Formula  Space group  Theory  Result  expt.
Li3CrH6  R-3c  HSE06  calculated minimum direct band gap 4.25 eV  -
monoclinic Y2IrO6  P21/c, no. 14  GW (G0W0 from r2SCAN)  calculated minimum direct band gap 1.56 eV; quasi-particle pole strength at the valence band top 0.69; QP renormalization factor Z_CBM 0.70  -
orthorhombic K3SeI  Pnma, no. 62  HSE06  calculated minimum direct band gap 2.66 eV  -
MgGeF6  P312  r²SCAN  calculated minimum direct band gap 7.16 eV  -
Na2TlAg3Br6  C2/m  r2SCAN+rVV10  calculated minimum direct band gap 3.10 eV; calculated band gap including spin-orbit coupling 2.43 eV  -
CuNbN2  R-3m  HSE06  calculated minimum direct band gap 1.46 eV  -
Cs2PtTe2  Immm  HSE06  calculated minimum direct band gap 2.34 eV  -
KClO2  Cmcm  HSE06  calculated minimum direct band gap 4.73 eV; calculated band gap including spin-orbit coupling 3.97 eV  -
trigonal Rb2SeO3  P321, no. 150  HSE06  calculated minimum direct band gap 5.88 eV; calculated band gap including spin-orbit coupling 5.66 eV  -
monoclinic KAsSe2  Cc, no. 9  HSE06  calculated minimum direct band gap 2.39 eV; calculated band gap including spin-orbit coupling 2.21 eV  -
triclinic TiNbSbO6  P-1, no. 2  HSE06  calculated minimum direct band gap 3.44 eV; calculated band gap including spin-orbit coupling 3.44 eV; calculated SOC-corrected minimum direct gap 3.44 eV  -
cubic Cs2GaNpCl6  Fm-3m, no. 225  HSE06  calculated minimum direct band gap 3.50 eV  -
monoclinic MoO2Br2  Cc, no. 9  GW (G0W0 from r2SCAN)  calculated minimum direct band gap 2.84 eV; quasi-particle pole strength at the valence band top 0.71; QP renormalization factor Z_CBM 0.73; calculated band gap including spin-orbit coupling 2.70 eV; calculated SOC-corrected minimum direct gap 2.72 eV  -
monoclinic Li2CoRh2O6  C2/m, no. 12  HSE06  calculated minimum direct band gap 1.74 eV  -
Rb2LiVO4  Cmc21  HSE06  calculated minimum direct band gap 5.68 eV; calculated band gap including spin-orbit coupling 5.63 eV  band gap = 3.8 eV (orthorhombic Cmc21, powder, UV-vis-NIR diffuse reflectance)
zinc-blende GeSi  F-43m, no. 216  r2SCANh  calculated minimum direct band gap 2.70 eV; density ρ 3.95 g/cc; E_compound − E_competing phases 11 meV atom⁻¹  -
monoclinic SrLaMgTaO6  Pc, no. 7  HSE06  calculated minimum direct band gap 5.83 eV; calculated band gap including spin-orbit coupling 5.77 eV; calculated SOC-corrected minimum direct gap 5.77 eV  -
C7H3N3O4  Pbcn  HSE06  calculated minimum direct band gap 3.44 eV; calculated band gap including spin-orbit coupling 3.36 eV  -
C5H9BCl3CuNO3  Cc  HSE06  calculated minimum direct band gap 3.42 eV  -
orthorhombic HgZnTe2  Pna21, no. 33  HSE06  calculated minimum direct band gap 1.02 eV  -
NaFeO(SeO3)  P212121  r2SCAN+U+rVV10  calculated minimum direct band gap 2.35 eV  -
hexagonal RbNbS2  P63/mmc, no. 194  HSE06  calculated minimum direct band gap 1.52 eV; calculated band gap including spin-orbit coupling 1.15 eV  -
monoclinic Sn4SBr6  C2/m, no. 12  r2SCAN+rVV10  calculated minimum direct band gap 1.61 eV; calculated band gap including spin-orbit coupling 1.51 eV  -
Ag2CdGeS4  I-42m  HSE06  calculated minimum direct band gap 1.66 eV; density ρ 4.72 g/cc; E_compound − E_competing phases 16 meV atom⁻¹  Ag2CdGeS4 (orthorhombic): density = 4.827 g/cm³ (calculated from X-ray cell); Ag2CdGeS4 (Pna21): band gap = 2.32 eV (UV/vis/NIR diffuse reflectance)
rock-salt BaTe  Fm-3m  optB88-vdW  calculated minimum direct band gap 1.97 eV  -
rhombohedral Ca3Mg3Al4C4O4  R-3m, no. 166  HSE06  calculated minimum direct band gap 3.37 eV; density ρ 3.18 g/cc; E_compound − E_competing phases 71 meV atom⁻¹  -
monoclinic UMo5O16  -  HSE06  calculated minimum direct band gap 1.69 eV  -
monoclinic SiTe2O8  P2/c, no. 13  HSE06  calculated minimum direct band gap 3.24 eV; calculated band gap including spin-orbit coupling 3.25 eV; density ρ 4.81 g/cc; E_compound − E_competing phases 31 meV atom⁻¹  -
monoclinic TlSc2I6  C2/m, no. 12  HSE06  calculated minimum direct band gap 1.17 eV; calculated band gap including spin-orbit coupling 1.10 eV  -
monoclinic Na2LiBN2  C2/m, no. 12  HSE06  calculated minimum direct band gap 3.30 eV; calculated band gap including spin-orbit coupling 3.10 eV  -
orthorhombic LaYO3  -  HSE06  calculated minimum direct band gap 6.33 eV; calculated band gap including spin-orbit coupling 6.31 eV  -
rock-salt SrTe  -  HSE06  calculated minimum direct band gap 3.29 eV  smallest direct gap = 3.6 eV (optical spectroscopy)